DFT results

According to HSE06, Ca$_5$Cu$_2$N$_4$ (P4/ncc) has a calculated smallest valence-to-conduction band separation at the same k-point of 1.20 eV.

At the HSE06 level, Ba$_2$YInSe$_5$ (Cmc2$_1$) shows a calculated smallest valence-to-conduction band separation at the same k-point of 2.04 eV and a calculated band gap with SOC of 1.95 eV. As measured, it has a band gap of 2.31 eV (powder, diffuse reflectance).

According to HSE06, CdIn$_4$P$_4$Se (R3m) has a calculated smallest valence-to-conduction band separation at the same k-point of 1.25 eV.

According to HSE06, CsErMnBr6 (P312) (remark: 4f levels left out) has a calculated smallest valence-to-conduction band separation at the same k-point of 4.93 eV.

At the HSE06 level, MgPtS$_3$ (R$\bar{3}$) shows a calculated smallest valence-to-conduction band separation at the same k-point of 2.26 eV.

According to HSEsol, ZnGeAsP (I2$_1$2$_1$2$_1$) has a calculated smallest valence-to-conduction band separation at the same k-point of 1.72 eV, a calculated band gap with SOC of 1.58 eV, a theoretical density of 4.87 g/cm3 and an energy relative to competing phases of 7 meV atom⁻¹.

According to r2SCAN+U, Na$_3$Sr$_2$UO$_6$ (C2/m) has a calculated smallest valence-to-conduction band separation at the same k-point of 2.73 eV and a calculated band gap with SOC of 2.49 eV.

According to HSE06, chalcopyrite ZnGeSb$_2$ has a calculated smallest valence-to-conduction band separation at the same k-point of 0.60 eV, a calculated band gap with SOC of 0.38 eV and a calculated smallest direct gap including spin–orbit coupling (SOC) of 0.38 eV.

At the r2SCAN level, Li$_6$VO$_5$Cl (F$\bar{4}$3m) shows a calculated smallest valence-to-conduction band separation at the same k-point of 3.78 eV.

At the HSE06 level, γ-Zn$_3$(PO$_4$)$_2$ (P2$_1$/c) shows a calculated smallest valence-to-conduction band separation at the same k-point of 5.80 eV and a calculated band gap with SOC of 5.67 eV.

At the r2SCAN level, Ba$_2$MgNpO$_6$ (Fm$\bar{3}$m) shows a calculated smallest valence-to-conduction band separation at the same k-point of 2.34 eV and a calculated band gap with SOC of 1.95 eV.

At the HSE06 level, Cs3Ca2PaSe6 (C2/m) shows a calculated smallest valence-to-conduction band separation at the same k-point of 3.03 eV, a calculated band gap with SOC of 2.86 eV and a calculated smallest direct gap including spin–orbit coupling (SOC) of 2.89 eV.

According to HSE06, TeSeO (P2$_1$/m) has a calculated smallest valence-to-conduction band separation at the same k-point of 2.08 eV, a calculated band gap with SOC of 1.85 eV and a calculated smallest direct gap including spin–orbit coupling (SOC) of 1.98 eV.

At the HSE06 level, KMgBO$_3$ (P2$_1$3) shows a calculated smallest valence-to-conduction band separation at the same k-point of 6.32 eV, a theoretical density of 2.54 g/cm3 and an energy relative to competing phases of -4 meV atom⁻¹. Experiment gives it a density of 2.543 g/cm³ (powder, X-ray density, X-ray diffraction).

According to r2SCAN, La$_4$Al$_6$O$_{15}$ (C2/c) has a calculated smallest valence-to-conduction band separation at the same k-point of 5.11 eV.

According to r2SCAN, K2NaLaF6 (P2_1/c) has a calculated smallest valence-to-conduction band separation at the same k-point of 7.34 eV.